* cubic NbRhGe (space group F-43m): r²SCAN density 8.51 g/cm³, energy above competing phases 7 meV/atom, cohesive energy 5.91 eV/atom
* triclinic K$_{2}$MnO$_{3}$ (space group P-1): r²SCAN+U volume 14.5 Å³ per atom
* hexagonal ThIrSb (space group P-62m): r²SCAN formation energy -0.89 eV per atom
* NiMnF8 (space group C2/m): r²SCAN+U (remark: the magnetic order is undecided) largest atomic moment 2.35 μB, magnetisation 0.00 T, size of the spin polarisation at Fermi level 0.0 %, lead of parallel spins over the best other order -46 meV per magnetic atom
* trigonal Rb$_{2}$Sr$_{2}$Co$_{2}$O$_{7}$ (space group P-31m): r²SCAN+U calculated least direct gap 1.98 eV
* monoclinic AgAuPS$_{3}$ (space group C2): r²SCAN+D4 density 5.53 g/cm³, energy above competing phases -3 meV/atom
* Tl2AgI3 (space group R-3): r²SCAN+rVV10 net magnetic moment 0.00 μB per atom
* hexagonal ordered Sn$_{0.5}$Ge$_{0.5}$ (space group P6$_{3}$mc): SCAN density of states within about 0.2 eV of the Fermi level 0.029 states/eV per atom
* Al-doped 4H-SiC (N_Al = 10^20.4 cm⁻³, T$_{growth}$ = 2100 °C, anion share = 0.8): VASP (PBEsol) (remark: in holes, at the solubility limit) log10 of the doping limit per cm³ 20.59
* ThVO4 (space group I41/amd), temperature: 1200: PET-OMat difference between the largest and the smallest expansion along the cell's axes, from 300 K to 1200 K, in dynamics under a universal potential 3.5 10⁻⁶/K
* orthorhombic potassium hydroxide (space group Cmc2$_{1}$): r²SCAN+rVV10 change of the mean refractive index with pressure 8.57 10⁻³ per GPa, largest stress-optic coefficient 5.4 per TPa, largest acousto-optic figure of merit for longitudinal sound 3.09 10⁻¹⁵ s³/kg, largest Brillouin figure n⁷p²/ρv 79.5 10⁻⁹ m² s/kg
* NaBrCl4 (space group P4/mbm): HSE calculated least direct gap 3.02 eV
* AFI-type SiO2 at 355 K and 1 bar: PBE-D3(BJ) energy above the quartz form 9.4 kJ/mol per T
* cubic CsK$_{2}$Bi (space group Fm-3m), start: HSE06: G₀W₀@HSE06 least direct gap by G0W0 from HSE06 1.57 eV, excess of the least direct gap over the band gap by G0W0 from HSE06 0.00 eV
* Cs2NiPdF6 (space group P4/mmm): r²SCAN+U largest atomic moment 1.74 μB, magnetisation 0.00 T, lead of parallel spins over the best other order -203 meV per magnetic atom
* rhombohedral BaMn(TeO$_{3}$)$_{2}$ (space group R-3), start: r²SCAN: G₀W₀@r²SCAN band gap by G0W0 from r2SCAN 4.16 eV, least direct gap within one spin by G0W0 from r2SCAN 4.25 eV, splitting of the conduction edge between the spins by G0W0 from r2SCAN 0.00 eV, splitting of the valence edge between the spins by G0W0 from r2SCAN 0.00 eV
* tetragonal Mg$_{3}$Rh$_{5}$Si$_{2}$ (space group P4/mbm): a learned potential, quasi-harmonic to first order, on a structure that the potential relaxed and DFT didn't mean linear thermal expansion at 300 K by a learned potential 10.7 10⁻⁶/K, mean linear thermal expansion from 300 to 1000 K by a learned potential 11.4 10⁻⁶/K, mean Grüneisen parameter at 300 K by a learned potential 1.81, thermal pressure coefficient at 300 K by a learned potential 4.58 MPa/K, thermal expansion along a at 300 K by a learned potential 9.2 10⁻⁶/K, thermal expansion along b at 300 K by a learned potential 9.2 10⁻⁶/K
* monoclinic MgSnS$_{3}$ (space group C2/m), temperature: 300: Boltzmann equation in PET-MAD (on a structure that the potential relaxed and DFT didn't) free path beyond which half of the heat is carried at 300 K by the Boltzmann equation in a learned potential 5.5 nm
* Pd2AuCuSn (space group P3m1): PET-MAD-S 1.6 (machine-learned potential) (remark: without LO-TO splitting) highest zone-center phonon frequency 215 cm⁻¹
* rhombohedral Tl$_{3}$(HPO$_{3}$)(OH) (space group R3): r²SCAN+rVV10 density 7.02 g/cm³, energy above competing phases 98 meV/atom, cohesive energy 3.93 eV/atom
* wurtzite aluminum antimonide: GGA-PBE volume 30.4 Å³ per atom [experiment: AlSb (F-43m): volume = 28.86 Å³/atom (diffraction)]
* Sc2Ir3Al (space group P-3m1): r²SCAN density 12.40 g/cm³, energy above competing phases 20 meV/atom, states at Fermi level 0.02 per eV per atom
* hexagonal Na$_{3}$Pt (space group P6$_{3}$/mcm): GGA-PBE net magnetic moment 0.00 μB per atom
* BiBr (space group P63/mmc): r²SCAN+rVV10 density 4.54 g/cm³, energy above competing phases 280 meV/atom, cohesive energy 2.28 eV/atom, states at Fermi level 0.00 per eV per atom